Task: estimate the PET-OMat-S (machine-learned potential) result for rhombohedral Zr$_{2}$BTe in R$\bar{3}$m.
Answer: C44 86.02 GPa, VRH Poisson's ratio 0.242, longitudinal wave speed c$_{L}$ in a polycrystal 5.515 km s⁻¹, v$_{t}$ (polycrystal) 3.219 km s⁻¹ and elastic-constant Debye temperature T$_{D}$ 395.0 K

Q: What does r²SCAN+rVV10 give for Ba2InAsSe5 in Cmc21?
A: The avg. Bader vol. (Ba) is 26.8 Å^3, the avg. Bader vol. (In) is 19.8 Å^3, the avg. Bader vol. (As) is 19.2 Å^3 and the avg. Bader vol. (Se) is 33.5 Å^3.

Q: What does mBEEF give for trigonal Ca$_{3}$AuAl$_{3}$Ge$_{2}$ in P31m?
A: The N(E) within ~0.4 eV of E$_{F}$ is 0.178 states/eV per atom.

Task: estimate the r²SCAN+U result for orthorhombic FeTaO$_{4}$ (iron(III) tantalate) in Pbcn.
Answer: rms vibrational amplitude of iron along a single axis at T = 298 K 0.070 Å, rms vibrational amplitude of tantalum along a single axis at T = 298 K 0.056 Å and rms vibrational amplitude of oxygen along a single axis at T = 298 K 0.072 Å

Task: estimate the r²SCAN+rVV10 result for amorphous aluminum lanthanum oxynitride (La/(Al+La) = 0.11, N/(N+O) = 0.43) (remark: a learned potential made the glass; this method failed its lab check; its conductivities tend to be low).
Answer: κ$_{AF}$ at 300 K 1.20 W m⁻¹ K⁻¹ and thermal diffusivity α at 300 K 0.524 mm²/s

Task: estimate the r²SCAN+rVV10 result for Be1 Hg1 Te2 in Pmc2₁ (at T = 300 K).
Answer: phonon thermal conductivity 2.1 W m⁻¹ K⁻¹, lattice thermal conductivity without isotope scattering 2.1 W m⁻¹ K⁻¹, phonon thermal conductivity for a grain size of 100 nm 1.3 W m⁻¹ K⁻¹, thermal diffusivity due to phonons 1.6 mm²/s, C$_{V}$ 1.36 MJ/(m³ K) and mode-heat-capacity-weighted average anharmonic linewidth as a percentage of frequency 2.3

Q: What does r²SCAN shifted to the HSE06 gap give for rhombohedral KIrF$_{6}$ (potassium hexafluoroiridate(V)) in R$\bar{3}$?
A: The RI (long-wavelength limit) is 1.69, the high-frequency relative permittivity is 2.84, the long-wavelength birefringence is 0.048, the birefringence at 589 nm is 0.796 and the photon energy hν at the 1 per micron onset of direct absorption is 2.01 eV.

Q: What does r²SCAN+rVV10 with HSE06 band edges give for a film of beryllium telluride (110) on lanthanum oxybromide (001)?
A: The band offset VBM(BeTe) − VBM(LaOBr) is 2.19 eV and the band offset CBM(BeTe) − CBM(LaOBr) is -0.455 eV.

Task: estimate the r²SCAN+rVV10 with HSE06 band edges result for O substituting for Sb in monoclinic InAl$_{2}$Sb$_{3}$ in Cc (4a site (0.13, 0.09, 0.39), most favorable growth conditions for the defect) (remark: further charges may be stable).
Answer: formation energy with the Fermi level at midgap 2.56 eV

Q: What does HSE06 with spin–orbit coupling give for p-type transport in rhombohedral Ba$_{2}$MgC$_{6}$O$_{6}$N$_{6}$ in R$\bar{3}$ (remark: The holes are so heavy that they may hop rather than move in bands, which the calculation assumes)?
A: The (S²σ/τ)_max at T = 300 K is 12 ×10¹⁰ W/(m K² s), the (S²σ/τ)_max at T = 600 K is 16 ×10¹⁰ W/(m K² s) and the (S²σ/τ)_max at T = 900 K is 16 ×10¹⁰ W/(m K² s).

Task: estimate the SOGGA result for monoclinic PdNi$_{7}$Ge$_{4}$ in Pm.
Answer: N(E) within ~0.4 eV of E$_{F}$ 0.466 states/eV per atom

Q: What does HSE06 give for orthorhombic Mg$_{2}$InPN$_{4}$ in Pmn2$_{1}$?
A: The bulk modulus K at the HSE06 level is 160 GPa, the modulus of rigidity from HSE06 is 86 GPa and the elastic modulus E at the HSE06 level is 218 GPa.

Q: What does r²SCAN+U give for trigonal LiCaCrF$_{6}$ in P$\bar{3}$1c?
A: The m$_{e}$* in the ab plane is 22 m₀ and the electron effective mass along [001] is 28 m₀.

Q: What does r2SCAN give for cubic Mn$_{2}$VAl in Fm$\bar{3}$m?
A: The slope of ln(magnetic moment) vs. ln(volume) is 1.00 and the modulus of hydrostatic compression is 106 GPa.

Q: What does MS-PBEl give for orthorhombic W$_{5}$Au in Cmmm?
A: The ΔH$_{f}$ is 0.25 eV atom⁻¹.

Task: estimate the r2SCAN result for tetragonal Nd$_{2}$Re$_{3}$Si$_{5}$ in P4/mnc.
Answer: avg. Im ε$_{inter}$ for λ from 800 to 2500 nm 26

Q: What does HSE06 give for monoclinic AlGa$_{4}$Sb$_{2}$As$_{3}$ in Cm (remark: doubtful: it includes the strain energy of another functional's geometry)?
A: The energy relative to the composition-weighted average of Al$_{5}$Sb$_{2}$As$_{3}$ and Ga$_{5}$Sb$_{2}$As$_{3}$ in their Cm forms is -2.398 meV/atom.

Q: What does r2SCAN give for tetragonal Sr$_{2}$LiPd$_{4}$Sb$_{3}$ in P$\bar{4}$m2?
A: The a-axis length is 4.579 Å, the cell length c is 10.68 Å, the density is 7.215 g/cm³, the avg. NN distance r$_{NN}$ is 2.803 Å and the average distance from Li to its 4 nearest neighbors is 2.644 Å.

Task: estimate the SCAN result for monoclinic LiO (lithium peroxide) in C2/m (ε_[010] = -1.2%, uniaxial).
Answer: calculated direct gap E$_{g}$,dir 3.346 eV
When unstrained LiO (P63/mmc) is measured, the optical gap is 3.0 eV (powder, 295 K, UV/Vis diffuse reflectance).

Q: What does r2SCAN give for tetragonal Mg$_{3}$Pt$_{12}$Sb in P4/mmm?
A: The number of 5d electrons per platinum atom in filled states is 9.1, the Pt 5d-band center vs. E$_{F}$ (occupied states) is -3.34 eV, the number of 5s electrons per antimony atom in filled states is 1.7, the Sb 5s-band center vs. E$_{F}$ (occupied states) is -9.96 eV, the number of 5p electrons per antimony atom in filled states is 3.0 and the Sb 5p-band center vs. E$_{F}$ (occupied states) is -5.79 eV.

Task: estimate the r2SCAN result for tetragonal BaPt$_{4}$Ge$_{4}$ in I4/m.
Answer: Pt–Ge nearest-neighbor distance 2.47 Å and Ba–Pt nearest-neighbor distance 3.39 Å

Task: estimate the r2SCAN result for tetragonal Li$_{10}$Zn$_{4}$O$_{9}$ in P4$_{2}$/nmc.
Answer: average electron effective mass 0.55 m₀

Task: estimate the r²SCAN with HSE06 band edges result for K substituting for Ba in B8 barium oxide (under the most favorable growth conditions for the defect).
Answer: formation energy E$_{f}$ of the defect with charge 0 for a Fermi level at the top of the valence band 0.69 eV and formation energy E$_{f}$ of the defect with charge -1 for a Fermi level at the top of the valence band 1.13 eV

Q: What does r2SCAN give for hexagonal CaInGe in P6$_{3}$/mmc?
A: The lowest optical-branch frequency at the BZ center (negative for an imaginary mode) is -73.65 cm⁻¹.